Q: What does r²SCAN give for SrMg2PtSi in I4mm?
A: The average partial charge on strontium by Bader partitioning is 1.40 e, the average partial charge on magnesium by Bader partitioning is 1.49 e, the average partial charge on platinum by Bader partitioning is -2.66 e and the average partial charge on silicon by Bader partitioning is -1.72 e.

Task: estimate the r2SCAN+rVV10 result for triclinic C<sub>26</sub>H<sub>36</sub>Br<sub>2</sub>N<sub>4</sub>O<sub>6</sub> in P-1.
Answer: effective hole mass along a direction 11° from the a axis 13 m_0 and hole mass 16° off the (010) normal 34 m_0

Task: estimate the r²SCAN result for Zr4Se5S in C2/m.
Answer: plasma frequency ω<sub>p</sub> 2.61 eV, Fermi velocity v<sub>F</sub> (rms) 4.91 ×10⁵ m/s, interconnect figure of merit ρλ 37.9 ×10⁻¹⁶ Ω m², minimum plasma frequency 0.94 eV, ω<sub>p</sub>,max 3.77 eV and ρ × λ (best axis) 19.3 ×10⁻¹⁶ Ω m²

Task: estimate the HSE06+D3 result for triclinic PoS<sub>23</sub>Sn<sub>12</sub> in P1.
Answer: V/N 22.3 Å3/atom

Task: estimate the HSE06 result for monoclinic F<sub>12</sub>MgSb<sub>2</sub> in C2.
Answer: calculated E<sub>g</sub>^dir 6.90 eV, calculated band gap including spin-orbit coupling 6.89 eV and calculated SOC-corrected minimum direct gap 6.89 eV

Task: estimate the HSE06 result for cubic CaO<sub>4</sub>Sr<sub>3</sub> in Pm-3m.
Answer: ion-clamped dielectric constant 3.37, index of refraction 1.83, birefringence magnitude 0.000, sub-bandgap reflectance 0.087 and electronic polarisability 13.8 Å³ per formula unit

Task: estimate the r²SCAN result for orthorhombic CuRu<sub>5</sub>Y<sub>6</sub> in Immm.
Answer: ρλ figure of merit along the worst transport axis 13.4 ×10⁻¹⁶ Ω m²

As measured, NW (P-6m2) has a volume of 10.23 Å³/atom (diffraction).
Q: What does HSE06 give for delta-NW in P-6m2?
A: The V/N is 10.0 Å3/atom.

Task: estimate the r²SCAN result for tetragonal In<sub>3</sub>La<sub>12</sub>Sn in P4/mmm.
Answer: local magnetic moment on Sn -0.04 μ_B

Task: estimate the r²SCAN result for rhombohedral BiCZr<sub>2</sub> in R3m.
Answer: calculated band gap including spin-orbit coupling 0.00 eV

Task: estimate the r²SCAN result for PtAl3 in Cmcm.
Answer: CIELAB lightness L* 81, CIE a* 2, CIELAB b* -1 and metric chroma C*<sub>ab</sub> 2

Q: What does r²SCAN give for tetragonal CaPd<sub>6</sub>Zr in P4/mmm?
A: The ρλ figure of merit along the worst transport axis is 19.0 ×10⁻¹⁶ Ω m².

Task: estimate the r²SCAN result for RbPuMo2O8 in P-3m1.
Answer: local magnetic moment on Pu 4.33 μ_B

Q: What does r²SCAN give for orthorhombic Al<sub>3</sub>Ir<sub>2</sub>La in Cmcm?
A: The reflectance at 450 nm is 42 %, the reflectance at 550 nm is 49 %, the reflectance at 633 nm is 57 % and the reflectance at 650 nm is 57 %.

Task: estimate the r2SCAN+rVV10 result for orthorhombic C<sub>2</sub>H<sub>2</sub>AgClN<sub>2</sub>S<sub>2</sub> in P2<sub>1</sub>2<sub>1</sub>2<sub>1</sub>.
Answer: m<sub>e</sub>* 3.40 m_0

Task: estimate the HSE06 result for MgCdZnS3 in Cm.
Answer: calculated E<sub>g</sub> 2.99 eV

Q: What does LDA give for cubic FeMn<sub>2</sub>Si in F-43m (remark: not the ground state; doubtful)?
A: The density of states within about 0.2 eV of the Fermi energy is 0.500 states/eV per atom, the avg. Fermi velocity v<sub>F</sub> is 1.566 10⁵ m/s, the spin polarization near the Fermi level is 71.98 % and the largest local magnetic moment (spin contribution) is 2.498 μ_B.

Task: estimate the r²SCAN result for tetragonal AlLa<sub>2</sub>Pt<sub>4</sub>Si<sub>3</sub> in P-4m2.
Answer: width of the hyperbolic energy window 0.00 eV, chroma C* 7, L* 70.9, CIELAB red–green component 7, CIE 1976 colour parameter b* 0.0 and lowest plasma energy ħω_p over all polarisations 2.20 eV

Task: estimate the r2SCAN+U result for trigonal Ba<sub>3</sub>Nb<sub>2</sub>NiO<sub>9</sub> in P-3m1.
Answer: Θ<sub>CW</sub> -10 K

Q: What does r²SCAN give for tetragonal Au<sub>2</sub>PtZn<sub>3</sub> in P4/mmm?
A: The real part ε<sub>1</sub> of the complex permittivity for 633 nm light is -14 and the ε<sub>2</sub> at 633 nm is 6.4.

Q: What does r2SCAN+rVV10 give for amorphous (Al<sub>2</sub>O<sub>3</sub>)<sub>0.869</sub>(SiO<sub>2</sub>)<sub>0.131</sub> (remark: a learned potential made the glass)?
A: The harmonic phonon specific heat at 100 K is 0.213 J/g·K, the harmonic phonon specific heat at 150 K is 0.387 J/g·K, the harmonic phonon specific heat at 200 K is 0.544 J/g·K, the harmonic phonon specific heat at 250 K is 0.675 J/g·K, the harmonic phonon specific heat at 300 K is 0.779 J/g·K and the harmonic phonon specific heat at 400 K is 0.923 J/g·K.

Task: estimate the r2SCAN+U result for Ba3NpF10 in Cmcm.
Answer: magnetisation μ<sub>0M</sub> 0.15 T

Task: estimate the r²SCAN result for La3Rh3Sn in Cmcm.
Answer: unscreened intraband plasma energy 2.96 eV, minimum principal-axis bare plasma energy ħω_p,min 2.26 eV, first (lowest) plasmon energy 11.63 eV, solar absorptance α<sub>s</sub> (opaque) 45 %, visible light transmission (VLT) through a 10 nm film 25 % and width of the hyperbolic frequency range 0.00 eV

Q: What does r²SCAN give for a randomly substituted solid solution of Ni<sub>3</sub>Si<sub>0.25</sub>Ga<sub>0.75</sub> in Pm-3m?
A: The enthalpy of mixing is 1.3 meV atom⁻¹, the interaction parameter Ω is 0.029 eV per shared site, the net spin magnetization is 0.20 μB per atom, the mass density is 8.96 g/cm³ and the excess volume relative to Vegard's law is 0.0 %.

Q: What does r²SCAN give for orthorhombic IrSSb in Pca2<sub>1</sub>?
A: The rms atomic displacement of iridium per Cartesian direction at 0 K is 0.026 angstrom, the rms atomic displacement of antimony per Cartesian direction at 0 K is 0.030 angstrom and the rms atomic displacement of sulfur per Cartesian direction at 0 K is 0.043 angstrom.

Task: estimate the r2SCAN+rVV10 result for half-Heusler LaPtBi in F-43m.
Answer: average Bader volume of La 22.4 Å^3, average Bader volume of Pt 27.4 Å^3 and average Bader volume of Bi 32.5 Å^3

Q: What does r2SCAN with HSE06 band edges give for substitutional chromium on the cadmium site in Be1 Cd1 P4 Si2 in I-4?
A: The emission FWHM at 300 K for electron capture in charge state +1 is 0.22 eV.

Task: estimate the r2SCAN with HSE06 band edges result for P on S's site in In2S3 in I41/amd (site 16h at 0 0.02 0.41).
Answer: number of unpaired electrons per defect of charge +1 2, number of unpaired electrons per defect of charge 0 1 and number of unpaired electrons per defect of charge -1 0.00

Q: What does HSE06 give for orthorhombic Ag<sub>2</sub>Cd<sub>2</sub>F<sub>7</sub>K in Imm2?
A: The calculated E<sub>g</sub> is 2.62 eV.

Task: estimate the r2SCAN + SOC result for LaTeCl in P4/nmm (remark: The undoped crystal's own electrons and holes change the coefficient by 10 μV/K or more up to 10¹⁹ per cm³ at 900 K, and the second set's often at heavier doping and lower temperature too. Those values hang on the gap, and on giving electrons and holes the same relaxation time. r2SCAN usually makes a gap too narrow. HSE06 gives these bands a gap of 0.89 eV).
Answer: intrinsic S<sub>aa</sub>(600 K) -227 μV K⁻¹, intrinsic S<sub>aa</sub>(900 K) -157 μV K⁻¹, Seebeck coefficient S<sub>c</sub> of the undoped material at 600 K 43 μV K⁻¹ and Seebeck coefficient S<sub>c</sub> of the undoped material at 900 K -16 μV K⁻¹

Task: estimate the r²SCAN result for rhombohedral Cu<sub>15</sub>Ga<sub>2</sub>Sr<sub>2</sub> in R-3m.
Answer: absorption cross section per particle volume (C<sub>abs</sub>/V) for a small sphere immersed in water, 400 to 700 nm 21 μm²/μm³ and absorption cross section per particle volume (C<sub>abs</sub>/V) for a small sphere immersed in water, 700 to 1350 nm 2.7 μm²/μm³

Task: estimate the r²SCAN result for YZn4Ga3 in P4/mmm.
Answer: electronic DOS at the Fermi energy 0.20 per eV per atom